{"formula": "tetragonal Pd₈Hf", "sg": "I4/mmm", "xc": "r2SCAN", "theoretical band gap [eV]": 0.00}
{"formula": "monoclinic Fe₄Mn₂BaO₁₁", "sg": "Cc", "xc": "r2SCAN+U", "VB effective density of states at 300 K [per cm³]": 4.4e+19, "splitting between the top valence band and the next same-spin band [eV]": 0.00, "energy separation between the spin-up and spin-down valence-band maxima [eV]": 0.31}
{"formula": "Sn₂GeSe₆", "case": "two-dimensional structure", "xc": "r2SCAN", "VBM depth below vacuum [eV]": 6.17}
{"formula": "rhombohedral Pt₉La₂Ba", "sg": "R-3m", "xc": "r2SCAN", "Ba 5p PDOS per atom integrated over occupied states": 5.9, "barycentre of the filled part of the Ba 5p band referenced to the Fermi energy [eV]": -13.03, "La 5d PDOS per atom integrated over occupied states": 2.1, "barycentre of the filled part of the La 5d band referenced to the Fermi energy [eV]": -3.50, "La 4f PDOS per atom integrated over occupied states": 0.2, "barycentre of the filled part of the La 4f band referenced to the Fermi energy [eV]": -2.57}
{"formula": "NaYSeTe", "sg": "I212121", "xc": "HSE06", "theoretical smallest valence-to-conduction band gap at the same k-point [eV]": 3.189}
{"formula": "triclinic HfAu₂BaSe₃S", "sg": "P1", "xc": "MACE-MPA-0 (machine-learned potential)", "remark": "doubtful: it relaxed to a cell whose proportions differ from the given one's by over 8%", "lowest Γ-point phonon frequency excluding acoustic modes (imaginary reported as negative) [1/cm]": 30.96}
{"formula": "In3AlSb4", "sg": "I-42m", "case": "Si on Al's site", "xc": "r2SCAN+rVV10 with HSE06 band edges", "transition level ε(0/+1) measured from the VBM [eV]": 0.83, "transition level ε(0/+1) measured down from the CBM [eV]": 0.00}
{"formula": "orthorhombic VMg₂NaF₈", "sg": "Cmmm", "xc": "r2SCAN+U", "E_hull [meV/atom]": 31, "density ρ [g/cc]": 3.25}
{"formula": "Rh3IrAl4", "sg": "P4/mmm", "case": "+2% biaxial strain in the (110) plane", "xc": "vdW-DF-cx", "density of states N(E) averaged over approximately EF ± 0.2 eV [states/eV per atom]": 0.353}
{"formula": "CaAuBi", "sg": "F-43m", "case": "holes", "xc": "HSE06+SOC", "S (600 K, doping 1e+18 cm⁻³) [μV K⁻¹]": -65, "S (600 K, doping 1e+19 cm⁻³) [μV K⁻¹]": -65, "S (600 K, doping 1e+20 cm⁻³) [μV K⁻¹]": -61, "S (600 K, doping 1e+21 cm⁻³) [μV K⁻¹]": 22}
{"formula": "Fe3Ge2O8", "sg": "P21/c", "case": "at 300 K", "xc": "r2SCAN+U", "phononic part of the thermal conductivity [W/(m·K)]": 6.8, "lattice thermal conductivity without isotope scattering [W/(m·K)]": 6.9, "polycrystalline lattice thermal conductivity (100 nm grain size) [W/(m·K)]": 4.1, "phonon thermal diffusivity [mm²/s]": 2.5, "volumetric heat capacity at constant volume [MJ/(m³ K)]": 2.76, "heat-capacity-weighted anharmonic phonon linewidth as a percentage of frequency": 1.6}
{"formula": "rhombohedral Np₃Sr₂BaN₈", "sg": "R3m", "xc": "r2SCAN", "average Bader volume per Ba atom [Å³]": 28.9, "average Bader volume per Sr atom [Å³]": 19.6, "average Bader volume per Np atom [Å³]": 16.0, "average Bader volume per N atom [Å³]": 16.9}
{"formula": "L12 MnNi3", "sg": "Pm-3m", "case": "-1% uniaxial strain along [110]", "xc": "HSE12s", "theoretical band gap [eV]": 0.00, "observed": "unstrained MnNi3 (ordered fcc, Pm-3m): band gap = 0 eV (metallic, no gap)"}
{"formula": "orthorhombic Au₂GeTe₃", "sg": "Cmc2₁", "xc": "HSE06+D3(BJ)", "remark": "doubtful: the cells may differ in a second way, such as a distortion that only some of them made, so their differences needn't come from the stated change", "V/N [Å^3/atom]": 28.8}
{"formula": "orthorhombic Ag₅SbS₄Br₂", "sg": "Amm2", "xc": "r2SCAN shifted to the HSE06 gap", "real part of the refractive index for E ∥ a at 589 nm": 2.92, "refractive index at 589 nm for light polarized along b": 2.91, "real part of the refractive index for E ∥ c at 589 nm": 2.94}
{"formula": "TmTi2Ga4", "sg": "I4/mmm", "xc": "r2SCAN", "remark": "metallic, and in good metals electrons carry most of the heat", "B/G": 1.63, "longitudinal acoustic velocity [km s⁻¹]": 5.07, "sound velocity vT (shear mode) [km s⁻¹]": 2.95, "average sound velocity [km s⁻¹]": 3.27, "Debye temperature (ΘD) [K]": 376, "minimum phonon thermal conductivity [W/(m·K)]": 0.91}
{"formula": "Cd2SnGeP4", "sg": "I-4", "case": "Er on Cd's site, site 2c at 0 0.5 0.25", "xc": "r2SCAN with HSE06 band edges", "remark": "4f levels left out", "transition level ε(0/+1) measured from the VBM [eV]": 1.39, "transition level ε(0/+1) measured down from the CBM [eV]": 0.01}
{"formula": "hexagonal VCsAt₃", "sg": "P6₃/mmc", "xc": "r2SCAN+rVV10", "first-neighbor distance r(V–At) [Å]": 2.94, "first-neighbor distance r(Cs–At) [Å]": 4.15}
{"formula": "monoclinic YHoRb₂Se₄", "sg": "P2/m", "xc": "HSE06", "remark": "4f levels left out", "theoretical band gap [eV]": 2.74}
{"formula": "tetragonal Al₅Ru₄Ni", "sg": "P4/mmm", "xc": "r2SCAN", "ε1 at 633 nm": -2.8, "imaginary permittivity ε″ at 633 nm": 6.3}
{"formula": "monoclinic Fe₁₂Er₂P₇", "sg": "Pm", "xc": "r2SCAN", "remark": "4f moments left out", "logarithmic volume derivative of the magnetic moment": 2.27, "modulus of hydrostatic compression [GPa]": 122}
{"formula": "monoclinic BiSbSe₂Te", "sg": "Cm", "xc": "r2SCAN+D3(BJ)", "theoretical band gap [eV]": 0.49, "observed": "BiSbSe2Te (tetradymite solid solution, R-3m): band gap = 0.3 eV (77 K, scanning tunneling spectroscopy)"}
{"formula": "monoclinic SnPdSe₃", "sg": "C2/m", "xc": "rVV10", "bulk elastic modulus [GPa]": 31}
{"formula": "orthorhombic Mn₃Ba₄O₁₀", "sg": "Cmce", "xc": "r2SCAN+U", "O rms displacement from equilibrium along a, ⟨u_a²⟩^(1/2), at 298 K [Å]": 0.085, "b-axis RMS displacement of O at 298 K [Å]": 0.085, "root mean square atomic displacement (O, ∥ c, 298 K) [Å]": 0.091}
{"formula": "TlHgICl2", "sg": "P21/m", "xc": "r2SCAN+rVV10", "quadrupole asymmetry parameter for thallium": 0.96, "Vzz at the I nucleus [×10²¹ V/m²]": 66.0, "quadrupole asymmetry parameter for iodine": 0.07, "I quadrupolar coupling constant CQ (absolute value) [MHz]": 1098, "frequency of the uppermost I NQR line [MHz]": 329}
{"formula": "K3Ac(BO3)2", "sg": "P-3m1", "xc": "r2SCAN", "electron effective mass in the ab plane [mₑ]": 0.59, "effective mass of electrons along the crystallographic c axis [mₑ]": 0.42}
{"formula": "Al5C3N", "sg": "P63mc", "xc": "r2SCAN", "thermal pressure slope ∂Pth/∂T along a at 300 K [MPa/K]": 2.4, "temperature derivative of thermal pressure in the b direction at 300 K [MPa/K]": 2.4, "thermal pressure coefficient along the c axis at 300 K [MPa/K]": 3.0}
{"formula": "monoclinic NiPdFeMn", "sg": "P2/m", "xc": "r2SCAN", "remark": "not the ground state", "lowest Γ-point phonon frequency excluding acoustic modes (imaginary reported as negative) [1/cm]": 61.83}
{"formula": "trigonal Rh₃Mg₂Sc", "sg": "P-3m1", "xc": "r2SCAN", "ratio of absorption cross-section to particle volume for a small sphere suspended in water at wavelengths of 400 to 700 nm [μm²/μm³]": 22, "ratio of absorption cross-section to particle volume for a small sphere suspended in water at wavelengths of 700 to 1350 nm [μm²/μm³]": 6.8}
{"formula": "Fm-3m HfB12(100) on P63/mmc Mg(10-10)", "xc": "r2SCAN+rVV10", "ideal work of separation [J m⁻²]": 2.78, "shortest film–substrate distance [Å]": 2.19, "contact potential [eV]": 1.23}
{"formula": "rhombohedral GaHf₂C", "sg": "R3m", "case": "neutral Hf vacancy (site 2 of 2), 28-atom cell, chemical potentials of the pure elements", "xc": "r2SCAN", "formation enthalpy [eV]": 5.09}
{"formula": "trigonal HfLa₂O₄", "sg": "P3m1", "xc": "r2SCAN", "E_form [eV per atom]": -3.42}